Simulation summary

| formula | symmetry | case | method | remark | result | lab value |
|---|---|---|---|---|---|---|
| monoclinic Ca<sub>3</sub>MoO<sub>6</sub> | #14 | hole carriers | HSE06+SOC | The holes are so heavy that they may hop rather than move in bands, which the calculation assumes | thermopower S with 1e+18 carriers/cm³ at 600 K 834 μV/K; thermopower S with 1e+19 carriers/cm³ at 600 K 636 μV/K; thermopower S with 1e+20 carriers/cm³ at 600 K 437 μV/K; thermopower S with 1e+21 carriers/cm³ at 600 K 238 μV/K | - |
| orthorhombic SeO<sub>2</sub> | #26 | - | HSE06+BSE | - | binding energy of the lowest zero-momentum exciton 1.234 eV; E<sub>X</sub> (lowest bright state) 4.281 eV; 589 nm refractive index with excitonic contributions included 2.109 | SeO2 (P42/mbc): refractive index = 1.76 (at 589 nm) |
| tetragonal TaPd | #129 | -1% uniaxial strain along [100] | DFT (r2SCAN) | - | theoretical bandgap 0.00 eV | - |
| rhombohedral YScO<sub>3</sub> | #155 | - | DFT-PBEsol | - | theoretical minimum direct band gap 4.443 eV | - |
| trigonal SrMnIrO<sub>6</sub> | #149 | at 300 K | r2SCAN+U | - | wavenumber below which vibrational modes carry 50% of the heat current 69 cm-1; wavenumber below which vibrational modes carry 90% of the heat current 150 cm-1 | - |
| YZn(100) on a BaS(100) substrate | - | - | r2SCAN+rVV10 | - | shortest nearest-neighbor distance across the interface 2.34 Å; interface dipole Δ 1.88 eV | - |
| orthorhombic Ca<sub>2</sub>Sn | - | - | DFT (r2SCAN) | without LO-TO splitting | ω<sub>max</sub>(Γ) 215 cm-1 | - |
| hexagonal AsF<sub>3</sub> | #194 | - | hybrid DFT (HSE06) | - | theoretical minimum direct band gap 4.951 eV; median optical transition energy E<sub>med</sub> 8.245 eV | - |
| monoclinic Hg<sub>2</sub>ZnTe<sub>3</sub> | #9 | - | r2SCAN+rVV10 | may be too low, without LO-TO splitting | phonon cutoff frequency 181 cm-1 | - |
| monoclinic PdSeO<sub>4</sub> | #15 | hole carriers | r2SCAN+SOC | The undoped crystal's own electrons and holes change the coefficient by 10 μV/K or more up to 10¹⁸ per cm³ at 900 K, and the second set's often at heavier doping and lower temperature too. Those values hang on the gap, and on giving electrons and holes the same relaxation time. r2SCAN usually makes a gap too narrow. HSE06 gives these bands a gap of 3.26 eV; The holes are so heavy that they may hop rather than move in bands, which the calculation assumes | thermopower S with 1e+18 carriers/cm³ at 300 K 762 μV/K; thermopower S with 1e+19 carriers/cm³ at 300 K 563 μV/K; thermopower S with 1e+20 carriers/cm³ at 300 K 366 μV/K; thermopower S with 1e+21 carriers/cm³ at 300 K 177 μV/K | - |
| monoclinic C<sub>14</sub>H<sub>10</sub>BrNO<sub>2</sub> | #9 | - | r2SCAN+rVV10 | - | CB effective mass m<sub>e</sub>* at 5° from the a* direction 6.0 mₑ; electron m* at 5° relative to the c axis 30 mₑ | - |
| monoclinic Rb<sub>3</sub>Ca(AsO<sub>4</sub>)<sub>2</sub> | #12 | - | hybrid DFT (HSE06) | - | magnitude of the largest O magnetic moment within atomic spheres 0.40 μ_B | - |
| hexagonal RbTlY<sub>2</sub>S<sub>4</sub> | #187 | - | r2SCAN shifted to the HSE06 gap+SOC | - | theoretical absorption threshold measured from the band-gap energy 1.09 eV; threshold energy for direct absorption of 10 per micrometer 3.78 eV; linear absorption coefficient (direct transitions, 589 nm) 0.00 per μm; ideal solar conversion efficiency of a 0.5 micron thick PV cell without phonon-assisted absorption 0.5 % | - |
| Fe4O5 | Cmcm | - | r2SCAN+U | - | B<sub>0</sub> 189 GPa | bulk modulus = 201 GPa (high-pressure Fe4O5, powder, 300 K, synchrotron XRD in diamond-anvil cell) |
| spinel Co<sub>3</sub>O<sub>4</sub> | - | - | LAK | - | spin moment at the Co site 2.45 μ_B | ordered moment = 3.26 μB (spinel, for Co, 4.2 K, Co2+ on tetrahedral A sites) |
| Hf2AsS2 | R-3m | - | r2SCAN+rVV10 | - | ħω_p (intraband, unscreened) 3.51 eV; lowest unscreened intraband plasma energy over electric-field directions 0.81 eV; lowest plasmon excitation energy 7.86 eV; threshold photon energy ħω_ib for interband absorption 0.75 eV; solar-weighted absorptance of an optically thick sample 60 %; T<sub>lum</sub> (film thickness 10 nm) 59 % | - |
| trigonal Ga<sub>2</sub>AlN<sub>2</sub>As | #156 | S incorporated on the As sublattice (next to 1 Al and 3 Ga), 25% S | DFT (LDA) | doubtful: the cells may differ in a second way, such as a distortion that only some of them made, so their differences needn't come from the stated change | electronic density of states near the Fermi level (within about 0.4 eV) 0.150 states/eV per atom | - |
| trigonal ZnHfN<sub>2</sub> | #156 | - | hybrid DFT (HSE06) | - | theoretical minimum direct band gap 3.72 eV | - |
| trigonal KMgCrF<sub>6</sub> | #163 | - | hybrid DFT (HSE06) | - | magnitude of the largest Cr magnetic moment within atomic spheres 2.44 μ_B | - |
| Cu2HgGeSe2S2 | C2 | Cu vacancy | hybrid DFT (HSE06) | - | transition level ε(0/-1) measured from the VBM 0.02 eV; transition level ε(0/-1) measured down from the CBM 0.74 eV | - |
| rhombohedral Y<sub>8</sub>CP<sub>3</sub>S<sub>3</sub> | #166 | - | DFT (r2SCAN) | - | B<sub>0</sub> 87 GPa | - |
| hexagonal Pd<sub>6</sub>Zn<sub>2</sub>P | #189 | - | DFT (r2SCAN) | - | 400–700 nm absorption cross section per volume of a sphere in water in the small-particle limit 22 μm²/μm³; 700–1350 nm absorption cross section per volume of a sphere in water in the small-particle limit 6.0 μm²/μm³ | - |
| LiO2 | R-3m | - | r2SCAN+rVV10 | the magnetic order is undecided | total magnetic moment per atom 0.00 μB/atom | - |
| hexagonal GeC | #186 | on the lattice of SiC | GLLB-SC | - | theoretical minimum direct band gap 5.052 eV | - |